Computed values

| Compound | Symmetry | Case | expt. | Functional | Remark | Result |
|---|---|---|---|---|---|---|
| Br3ClPbRb2 | Immm, no. 71 | - | - | r2SCAN+rVV10 | - | ΔE_hull 68 meV/atom; cohesive energy (E_coh) 3.13 eV atom⁻¹; crystal density 3.87 g/cm3; formation energy E_f calculated with spin–orbit coupling (SOC) -1.588 eV atom⁻¹ |
| 3R-AlCuO2 | - | uniaxially strained by +2% along [0001], zero transverse strain | unstrained AlCuO2 (delafossite 3R, R-3m): hole mass 0.9 m_e (single crystal, in the basal plane, 300 K, ARPES) | r2SCAN | doubtful: two programs disagree under PBEsol | hole conductivity effective mass (directional harmonic mean) 2.026 m_e |